Calculated properties

Within WC, 1T-PdSe2 (uniaxially strained by +1% along [1-100]) is found to have a volume of 20 Å³ per atom. Experiment gives unstrained PdSe2 (Pbca) a volume of 21.20 Å³/atom (diffraction).